Computed values

| crystal | space group | system | functional | result | expt. |
|---|---|---|---|---|---|
| beta-gallium sesquioxide | No. 12 | at p = 15 GPa | r2SCAN | mean phonon thermal conductivity κ_ph at a temperature of 300 K 24.29 W/m·K; average κ_L at 300 K (isotopically pure) 24.65 W/m·K | Ga2O3 (β, C2/m) at ambient pressure: thermal conductivity 21 W/(m K) |
| cubic boron monoarsenide | - | - | PBEsol | mean phonon thermal conductivity κ_ph at a temperature of 300 K 1204 W/m·K; average κ_L at 300 K (isotopically pure) 1386 W/m·K | thermal conductivity 1200 W/(m K) (300 K) |
| TeSeO6 | No. 155 | 2/2 superlattice | r2SCAN | mean phonon thermal conductivity κ_ph at a temperature of 300 K 33.33 W/m·K; 300 K lattice thermal conductivity (LTC) transverse to the c axis 28.70 W/m·K; phonon thermal conductivity along the c-axis at 300 K 42.60 W/m·K; average κ_L at 300 K (isotopically pure) 34.19 W/m·K | - |
| Cd6Se5S | No. 157 | - | r2SCAN | mean phonon thermal conductivity κ_ph at a temperature of 300 K 7.141 W/m·K; 300 K lattice thermal conductivity (LTC) transverse to the c axis 6.931 W/m·K; phonon thermal conductivity along the c-axis at 300 K 7.562 W/m·K; average κ_L at 300 K (isotopically pure) 7.294 W/m·K | - |